DFT results

Compound  Space group  System  Theory  Volume [Å³/atom]  experiment
Mg4Se3S  P-43m  -  r2SCAN+rVV10  25.0  -
PbP2O6  C2/m  -  HSE06  15.1  PbP2O6 (P21/c): volume = 13.91 Å³/atom (diffraction)
LiGaSiSe4  I-4  -  HSEsol  24.1  -
Sc4VRu5  P4/mmm  -  r2SCAN  15.7  -
LaOs4Sb12  Im-3  -  r2SCAN  24.2  -
PbSnMgSe3  P21/m  -  SOGGA  27.5  -
pyrochlore Sn2Ta2O7  -  -  LAK  14.0  volume = 13.08 Å³/atom (diffraction)
C10H10Cl2N2O  P-1  -  r2SCAN+rVV10  10.7  -
Ba3SrNb2O9  P63/mmc  +2% biaxial strain in the (0001) plane  SevenNet-l3i5 (machine-learned potential)  17.7  unstrained Ba3SrNb2O9 (P63/mmc): volume = 16.33 Å³/atom (diffraction)
NbAu2  I4/mmm  -  r2SCAN  17.5  NbAu2 (P6/mmm): volume = 16.89 Å³/atom (diffraction)
Si-III  -  -3% uniaxial strain along [110]  PET-OMAD-S (machine-learned potential)  17.7  unstrained Si (Ia-3): volume = 18.26 Å³/atom (diffraction)
Na2TaBiO6  R3  -0.8% biaxial strain in the (0001) plane  rev-vdW-DF2  12.6  -
Ag4CuAu3Sb4  I-42m  -  r2SCAN  20.8  -
Mg0.636Zn0.364Te  P63mc  chemically disordered alloy  r2SCAN+rVV10  31.4  -
As2Te2Se  P21/c  -  r2SCAN  31.1  -
Ca3V2O7  Cmc21  -  r2SCAN+U  11.5  -
Ca3Au7Si4  C2/m  -  r2SCAN  19.1  -
HgSnSeTe  Amm2  -  r2SCAN+rVV10  28.4  -
BaPH  R3m  -  LDA  23.0  -
LiMnO(PO4)  P-1  -  r2SCAN+U  9.9  -
La3GeCl3  I4132  -  r2SCAN+rVV10  30.2  -
TiNbSn  I4/mmm  -  r2SCAN  19.5  -
KHg2F5  Immm  -  MS-PBEl  16.5  -
BaSrCa2P2O  I4mm  -0.5% uniaxial strain along [001]  LDA  23.2  -